Calculated properties

- orthorhombic Ti (titanium) (Ibam): r2SCAN plasma frequency ωp 2.11 eV, vF,rms 1.69 ×10⁵ m/s, ρ0 × λ 20.2 ×10⁻¹⁶ Ω m², min. plasma freq. 1.58 eV, ħω_p (max) 2.43 eV, best-axis ρλ 16.5 ×10⁻¹⁶ Ω m² [measured: Ti (P63/mmc): plasma energy 2.52 eV (Drude fit by eye to infrared optical constants)]
- hexagonal Ca2Sn3Bi3 (P-62m): r2SCAN+rVV10 plasma frequency ωp 3.09 eV, vF,rms 5.55 ×10⁵ m/s, ρ0 × λ 30.6 ×10⁻¹⁶ Ω m², min. plasma freq. 2.66 eV, ħω_p (max) 3.82 eV, best-axis ρλ 20.8 ×10⁻¹⁶ Ω m²
- tetragonal TiCoPt6 (P4/mmm): r2SCAN plasma frequency ωp 4.56 eV, vF,rms 4.10 ×10⁵ m/s, ρ0 × λ 10.5 ×10⁻¹⁶ Ω m², min. plasma freq. 4.50 eV, ħω_p (max) 4.60 eV, best-axis ρλ 10.5 ×10⁻¹⁶ Ω m²
- V3AuC (Pm-3m): r2SCAN plasma frequency ωp 1.61 eV, vF,rms 2.04 ×10⁵ m/s, ρ0 × λ 41.6 ×10⁻¹⁶ Ω m²
- NiAs-type aluminum phosphide: r2SCAN plasma frequency ωp 3.10 eV, vF,rms 7.81 ×10⁵ m/s, ρ0 × λ 43.9 ×10⁻¹⁶ Ω m², min. plasma freq. 2.75 eV, ħω_p (max) 3.70 eV, best-axis ρλ 31.3 ×10⁻¹⁶ Ω m²
- monoclinic Ca5PuS6 (C2/m): r2SCAN plasma frequency ωp 1.41 eV, vF,rms 2.07 ×10⁵ m/s, ρ0 × λ 68.2 ×10⁻¹⁶ Ω m², min. plasma freq. 1.32 eV, ħω_p (max) 1.49 eV, best-axis ρλ 53.2 ×10⁻¹⁶ Ω m²
- tetragonal Sr2Rh3PtGe4 (P-4m2): r2SCAN plasma frequency ωp 3.76 eV, vF,rms 3.68 ×10⁵ m/s, ρ0 × λ 14.5 ×10⁻¹⁶ Ω m², min. plasma freq. 2.21 eV, ħω_p (max) 4.33 eV, best-axis ρλ 11.1 ×10⁻¹⁶ Ω m²
- tetragonal Ba4SbAs2 (I-42d): r2SCAN+rVV10 plasma frequency ωp 1.46 eV, vF,rms 1.55 ×10⁵ m/s, ρ0 × λ 42.4 ×10⁻¹⁶ Ω m², min. plasma freq. 1.41 eV, ħω_p (max) 1.49 eV, best-axis ρλ 40.7 ×10⁻¹⁶ Ω m²